DFT results

r2SCAN+rVV10 run on Na4Si5O12 (Ima2) finished: E_f = -2.78 eV/atom
DFT-r2SCAN run on Li3BiBr6 (P31m) finished: ρ_calc = 3.91 g cm⁻³, energy above the convex hull of competing phases = 38 meV/atom, cohesive energy (E_coh) = 2.84 eV/atom
DFT-PBEsol run on CaMgBi2 (P4/nmm) finished: smallest principal value of the phonon-limited resistivity tensor at room temperature = 25.22 μΩ-cm, ρ_max/ρ_min over crystal directions = 28.91, phonon-limited electrical resistivity at 77 K from the Ziman formula = 8.23 μΩ-cm, temperature coefficient of the phonon-limited resistivity at room temperature = 0.34 % per K, electron momentum relaxation time at room temperature (Drude model) = 5.9 fs, DFT-PBEsol intraband plasma frequency = 4.70 eV
DFT-r2SCAN run on rock-salt TaC (Fm-3m) finished: magnetic moment = 0.00 μB/atom
PET-OMat-S (machine-learned potential) run on Mo3Al5 (P4/mmm) finished: lowest ω_opt(Γ) (< 0 if imaginary) = 89.20 cm^-1
PET-OMAD-S (machine-learned potential) run on L12 ScGa3, (111)-plane biaxial strain: -1.5% finished: atomic volume = 16.2 Å³ per atom; vs expt.: unstrained ScGa3 (Pm-3m): volume = 17.17 Å³/atom (diffraction)
DFT-PBE run on BaPBr (Cmcm) finished: ρ_calc = 4.36 g cm⁻³, energy above the convex hull of competing phases = 157 meV/atom, cohesive energy (E_coh) = 3.65 eV/atom, total DOS at the Fermi energy = 0.37 per eV per atom
DFT-r2SCAN run on BaLaAgS3 (Cmcm) finished: calculated bandgap = 2.20 eV
DD-r2SCANH run on β-Li3PO4 finished: calculated bandgap = 10.64 eV; vs expt.: Li3PO4 (γ, Pnma): band gap = 8.0 eV (single crystal)
DFT-HSE06 run on Rb2Ga2As2O7 (P-3m1) finished: magnetic moment = 0.00 μB/atom
DFT-r2SCAN run on PtZnSn (F-43m) finished: magnetic moment = 0.00 μB/atom
DFT (LDA) run on C15 Pt2La finished: atomic volume = 19.0 Å³ per atom; vs expt.: volume = 19.63 Å³/atom (diffraction)
r2SCAN+rVV10 run on Ti5ZnBi3 (P63/mcm) finished: atomic volume = 18.7 Å³ per atom
r2SCAN+rVV10 run on RhTe6Cl3 (R-3c) finished: atomic volume = 29.0 Å³ per atom
DFT-PBE run on CsKS3 (Cmc21) finished: E_f = -0.82 eV/atom
DFT-HSE06 run on Li7N2F (C2) finished: E_f = -0.86 eV/atom
r2SCAN+rVV10 run on CdSc2Se4 (Fd-3m) finished: frequency of the lowest Γ-point optical mode = 62 cm^-1, wavenumber of the highest vibrational mode at the Brillouin zone center with TO–LO splitting = 303 cm^-1
DFT-r2SCAN run on Sn3SeS2 (Ama2) finished: magnetic moment = 0.00 μB/atom
SevenNet-0 (machine-learned potential) run on HfZrN2 (P-6m2) finished: lowest ω_opt(Γ) (< 0 if imaginary) = 134.6 cm^-1
DFT-r2SCAN run on cubic GaAs, uniaxially strained by -1.5% along [110] finished: ΔE vs. the undeformed cell = 2.038 meV/atom, stress along the uniaxial loading direction (positive for tension) = -1.865 GPa
DFT (LDA) run on Cs4Li3F7 (P321) finished: magnetic moment = 0.00 μB/atom
PET-OMat-S (machine-learned potential) run on Ni2AgSi (Fm-3m) finished: E_f = -0.07 eV/atom
DFT-r2SCAN run on Ag2Hg3S4 (I222) finished: atomic volume = 25.6 Å³ per atom
DFT-r2SCAN run on YAlO3 (P63cm) finished: E_f = -3.54 eV/atom; vs expt.: YAlO3 (perovskite, Pnma): formation enthalpy = -1813.4 kJ/mol, or -3.7589 eV/atom (298 K)
rev-vdW-DF2 run on PbI2 (Cmce), isolated sheet, 1 monolayer finished: calculated smallest valence-to-conduction band gap at the same k-point = 2.878 eV; vs expt.: PbI2 (R-3m): band gap = 2.8 eV (film, 2 layers, scanning tunnelling spectroscopy)
PET-OMAD-S (machine-learned potential) run on GaAlSb2 (P-4m2), +2.4% biaxial strain in the (001) plane, other dimensions held finished: ΔE vs. the undeformed cell = 10.74 meV/atom, half-trace of the in-plane stress tensor (compression negative) = 2.424 GPa
VASP (PBEsol with hybrid band edges) run on Al-doped 4H-SiC (N_Al = 10^20.1 cm⁻³, T_growth = 2100 °C, anion share = 1) finished: log10 hole carrier concentration (cm-3) = 17.71, log₁₀ of the charge carried by compensating defects in e per cm³ = 17.7, thermodynamic supersaturation = -0.106 eV
r2SCAN+rVV10 run on Pb2BeO3 (R32) finished: area-normalized exfoliation energy = 14.2 meV/Å^2
DFT-r2SCAN run on Mg2Pd5Hg2Cd (P4/mmm) finished: E_f = -0.47 eV/atom
DFT-r2SCAN run on CdIn2S4 (P-3m1) finished: ρ_calc = 4.42 g cm⁻³, energy above the convex hull of competing phases = 68 meV/atom, cohesive energy (E_coh) = 3.27 eV/atom; vs expt.: CdIn2S4 (cadmoindite, Fd-3m): density = 4.85 g/cm³
PET-OMAD-S (machine-learned potential) run on ZrN (P63/mmc) finished: atomic volume = 12.3 Å³ per atom; vs expt.: ZrN (Fm-3m): volume = 11.99 Å³/atom (diffraction)
DFT-HSE06 run on stibnite-type Bi2S3 finished: calculated bandgap = 2.02 eV; vs expt.: band gap = 1.3 eV (298 K)